Computed values

Compound; Space group; Case; expt.; Functional; Remark; Result
Rb2PtSe2; Immm, No. 71; -; -; r2SCAN+rVV10; without LO-TO splitting; highest Γ-point phonon frequency 215 1/cm
beta-Ni2As2O7; C2/m; (110) surface, ending in 2 O over Ni, from the bulk band edges; -; r2SCAN+U; -; surface IP 8.12 eV
Ba8FeNb6O24; C2/m, No. 12; -; -; r2SCAN+U; -; "energy above hull (E_hull) 0.0 meV per atom; crystallographic density D_x 6.29 g/cm3"
amorphous Al56Hf44 oxynitride with 45% N; -; -; -; r2SCAN+rVV10; a learned potential made the glass; mass density ρ_m 6.75 g/cm3
LaRhGe; C2/m, No. 12; (001)-oriented surface, 10.4 Å film; -; WC; -; average DOS within approximately ±0.2 eV of the Fermi level 0.590 states/eV per atom
C3H12GaN; R3m, No. 160; at 8 GPa; -; vdW-DF3-opt1; doubtful; hole effective mass (harmonic mean over directions) 0.933 m₀
AgRe2O8; P-1; -; -; r2SCAN+rVV10; -; "depth of the monolayer conduction band minimum below the vacuum level 7.63 eV; net moment μ_net of the free-standing layer 1 μB per formula unit; monolayer thickness t (top to bottom atomic plane) 7.20 Å; interlayer d-spacing of the bulk 7.28 Å; min. interlayer contact length 2.98 Å"
bixbyite In2O3; -; V_O; -; DFT-r2SCAN; at or just beyond a band edge in HSE06; (+/0) charge transition level above the VBM 1.88 eV
Cu2ZnB2O6; P21/c, No. 14; -; -; r2SCAN+U; -; formation energy -1.81 eV per atom
A-type Lu2O3; P-3m1; -; Lu2O3 (Ia-3): band gap = 5.5 eV (optical edge); DFT-PBEsol; -; theoretical bandgap energy 3.76 eV
Ni2Cu3Al2; C2/m, No. 12; -; -; r2SCAN+rVV10; -; formation energy -0.30 eV per atom
ThNF; R-3m, No. 166; V_F; -; r2SCAN with HSE06 band edges; -; "N_unpaired (q = +1) 0.00; N_unpaired (q = 0) 1; N_unpaired (q = -1) 0.00"
C14H18N2S6; P-1, No. 2; -; -; DFT-HSE06; -; theoretical bandgap energy 1.67 eV
Rb2PbCl6; Fm-3m, No. 225; -; -; r2SCAN+rVV10; -; mass-specific isochoric heat capacity at 298 K 0.364 J g⁻¹ K⁻¹
BiF3; R-3c; -; -; DFT-r2SCAN; or more; "minimum splitting between the top two valence bands near the VBM 3.00 eV; splitting between the top two valence bands at the VBM 3.00 eV"
Ru4Rh3; P63/m, No. 176; neutral V_Rh, 28-atom cell, Ru-rich; -; SevenNet-0 (machine-learned potential); -; defect formation enthalpy ΔH_f 1.58 eV
Nb6Ru5Ir; Cm, No. 8; -; -; DFT-r2SCAN; -; atomic volume 15.8 Å³ per atom
LaYPtAg; F-43m, No. 216; -; -; DFT-r2SCAN; -; "bare intraband plasma frequency ħω_p 4.65 eV; lowest plasmon frequency 11.30 eV; localized surface plasmon resonance quality factor −ε_1/ε_2 at 633 nm 0.07; absorptance averaged over the solar spectrum in the opaque limit 42 %; visible transmittance T_vis at a film thickness of 10 nm 45 %; average interband ε₂ between 800 and 2500 nm 30"
FeCo5Ge3; P63/mcm, No. 193; -; -; DFT-r2SCAN; -; "saturation magnetic polarisation J_s 0.50 T; Fermi-level spin polarization -36 %"
B20 RhSi; P213; -; -; Meep, on r2SCAN; -; "extinction ratio of the wire-grid polariser at a wavelength of 365 nm 30.4 dB; optical transmission through the wire-grid polarizer (WGP) at 365 nm 65 %"
melt-quenched amorphous (Nb2O5)0.418(TiO2)0.454(GeO2)0.128; -; -; -; r2SCAN+rVV10; a learned potential made the glass; "dens. 4.238 g/cm3; Young's modulus (Y) 84.253 GPa; average coordination number of the cations 5.451; mean nearest-neighbour bond distance 1.931 Å; E_form -2.873 eV per atom"
Na3Sc3MoO8; C2/m, No. 12; -; -; DFT-HSE06; -; theoretical bandgap energy 1.75 eV
CsK2PdF5; P4/mbm, No. 127; -; -; DFT-r2SCAN; -; energy offset between the first and second valence bands 0.00 eV
MgZrAs2; R-3m, No. 166; -; -; DFT-r2SCAN; -; "450 nm reflectance 30 %; 550 nm reflectance 33 %; 633 nm reflectance 48 %; 650 nm reflectance 51 %"